DFT results

## FrCs$_2$Ag$_3$Sb$_2$ [R$\bar{3}$m, rhombohedral]
BEEF-vdW results
single-crystal elastic constant C33: 26.90 GPa
single-crystal elastic constant C44: 7.64 GPa
polycrystalline Poisson's ratio ν (Hill average): 0.308
polycrystalline P-wave velocity: 1.999 km s⁻¹
shear sound speed (polycrystalline): 1.052 km s⁻¹
Debye temperature from elastic constants: 101.6 K

## ordered MgTe$_{0.5}$Se$_{0.5}$ [P3m1, trigonal], F$_{Se}$
DFT-HSE06 results
trap level E$_t$ − E$_v$ (+1/-1): 2.31 eV
trap depth E$_c$ − E$_t$ (+1/-1): 0.35 eV

## melt-quenched amorphous Sn$_{0.69}$Zn$_{0.25}$Ga$_{0.06}$O$_x$
DFT-r2SCAN results
remark: a learned potential made the glass
ε$_s$: 15.4

## wurtz-stannite Cu$_2$CdSiS$_4$
r²SCANh results
cell volume per atom: 19.1 Å³/atom
experiment: volume 19.24 Å³/atom (diffraction)

## Sb$_8$Se$_3$ [C2/m, monoclinic], Br$_{Se}$ (3-fold site), 1/9 substitution
PET-OMat-S (machine-learned potential) results
remark: doubtful: it includes the strain energy of another functional's geometry
substitution energy: -0.12 eV

## PbIrF$_7$ [P$\bar{1}$, triclinic]
r²SCAN+rVV10 results
number of electrons in occupied 6s states per Pb atom: 1.9
VBM-referenced center of mass of the occupied Pb 6s partial DOS: -5.03 eV
number of electrons in occupied 6p states per Pb atom: 0.6
VBM-referenced center of mass of the occupied Pb 6p partial DOS: -3.90 eV
number of electrons in occupied 5d states per Ir atom: 6.0
VBM-referenced center of mass of the occupied Ir 5d partial DOS: -4.73 eV

## LaOSe [Cmce, orthorhombic]
r²SCAN for the defects, against the other code's G0W0 band edges results
p-type Fermi-level pinning energy relative to the G₀W₀ valence band maximum: -0.33 eV

## VNO$_2$F$_6$ [Cmmm, orthorhombic], P = 1 GPa
r²SCAN+D3(BJ)-ATM results
calculated VBM–CBM gap: 3.56 eV

## Ti$_5$MoGa$_2$ [P$\bar{4}$m2, tetragonal]
DFT-r2SCAN results
number of electrons in occupied 3d states per Ti atom: 2.9
centroid of the occupied Ti 3d PDOS (E$_F$ = 0): -1.40 eV
number of electrons in occupied 4d states per Mo atom: 5.5
centroid of the occupied Mo 4d PDOS (E$_F$ = 0): -1.87 eV
number of electrons in occupied 4s states per Ga atom: 1.2
centroid of the occupied Ga 4s PDOS (E$_F$ = 0): -7.08 eV

## TaTi$_2$Si$_3$C$_6$ [P3m1, trigonal]
PET-OMat-S (machine-learned potential) results
lowest zone-centre optic mode frequency (negative when imaginary): 55.00 1/cm

## Gd$_4$Ru$_6$O$_{19}$ [I23, cubic]
DFT-r2SCAN results
remark: may be too low, without LO-TO splitting
high-frequency edge of the phonon DOS: 727 1/cm

## CdIn$_2$F$_4$ [I4/mmm, tetragonal]
r²SCAN+rVV10 results
minimum cadmium–fluorine bond distance d$_{min}$: 2.34 angstrom
minimum indium–fluorine bond distance d$_{min}$: 2.39 angstrom

## Ti2Si2MoC5 [P3m1], P3m1 order with 0% unlike pairs
DFT-PBEsol results
cell volume per atom: 11.8 Å³/atom

## Cs$_3$Tl$_3$HgBr$_8$ [R$\bar{3}$m, rhombohedral]
r²SCAN+rVV10 results
average net Bader charge per Cs atom: 0.84 e
average net Bader charge per Tl atom: 0.68 e
average net Bader charge per Hg atom: 0.80 e
average net Bader charge per Br atom: -0.67 e

## ScAlN$_2$(010) (Pmc2$_1$) [wurtzite (10-10)]/BiVO$_4$(010) (C2/c) interface
r²SCAN+rVV10 results
interface separation energy: 1.98 J m⁻²
shortest nearest-neighbour distance across the interface: 2.06 angstrom
interface dipole Δ: -2.53 eV

## amorphous Si83Mg11La6 oxide
DFT-HSE06 results
remark: a learned potential made the glass
calculated bandgap energy with band tails included: 5.804 eV

## KCuScF$_6$ [C2, monoclinic]
r²SCAN+U results
size of the Cu NMR quadrupolar coupling C$_Q$: 136 MHz
highest zero-field quadrupole resonance frequency of the Cu nuclei: 68.1 MHz
scandium electric field gradient (V$_{zz}$): 2.31 ×10²¹ V/m²
η of the EFG at Sc: 0.61
size of the Sc NMR quadrupolar coupling C$_Q$: 12.3 MHz
highest zero-field quadrupole resonance frequency of the Sc nuclei: 2.54 MHz

## Bi$_6$WO$_{12}$ [R$\bar{3}$, rhombohedral], H$_{i}$, under the most favorable growth conditions for the defect
r²SCAN+rVV10 with HSE06 band edges results
E$_f$(q = +1, E$_F$ = E$_{VBM}$): -1.29 eV
E$_f$(q = -1, E$_F$ = E$_{VBM}$): 4.22 eV

## La$_3$YAl$_8$ [R3m, rhombohedral]
DFT-r2SCAN results
spectral reflectance R(λ) at 450 nm: 59 %
spectral reflectance R(λ) at 550 nm: 62 %
spectral reflectance R(λ) at 633 nm: 59 %
spectral reflectance R(λ) at 650 nm: 60 %

## Al$_2$AsBi [R3m, rhombohedral]
DFT-r2SCAN results
lowest zone-centre optic mode frequency (negative when imaginary): 32.52 1/cm
mean κ$_{lat}$ (T = 300 K): 15.70 W m-1 K-1
lattice thermal conductivity perpendicular to the c axis at room temperature: 19.42 W m-1 K-1
orientation-averaged phonon thermal conductivity at room temperature for isotopically pure material: 15.70 W m-1 K-1

## HfTaC$_2$ [P4/mmm, tetragonal]
DFT-r2SCAN results
CIE 1976 lightness: 59
CIELAB a*: 6
CIELAB yellow-blue coordinate b*: -6
C* (CIELAB color): 8

## Zr$_2$Cu [I4/mmm, tetragonal]
DFT-r2SCAN results
size of the Cu NMR quadrupolar coupling C$_Q$: 17.0 MHz
highest zero-field quadrupole resonance frequency of the Cu nuclei: 8.49 MHz

## Sr$_2$ScGaS$_5$ [Cmc2$_1$, orthorhombic], Si$_{Ga}$
r²SCAN with HSE06 band edges results
zero-phonon energy for hole capture at a centre of charge 0: 2.39 eV
d$_{FC}$ (hole capture, initial charge state 0): 0.39 eV
mean phonon energy ħω for hole capture at q = 0: 40 meV
lower bound on the electron–phonon coupling strength (Huang–Rhys S) for hole capture at defect charge 0: 9.7
classical barrier for nonradiative hole capture in charge state 0: 2.61 eV
emission peak energy for radiative hole capture in charge state 0: 2.01 eV

## Ca$_2$Cr(PO$_4$)$_2$·2H$_2$O [P$\bar{1}$, triclinic]
r²SCAN+U results
calcium electric field gradient (V$_{zz}$): -1.69 ×10²¹ V/m²
η of the EFG at Ca: 0.88
size of the Ca NMR quadrupolar coupling C$_Q$: 1.66 MHz
highest zero-field quadrupole resonance frequency of the Ca nuclei: 0.327 MHz
chromium electric field gradient (V$_{zz}$): -4.11 ×10²¹ V/m²
η of the EFG at Cr: 0.16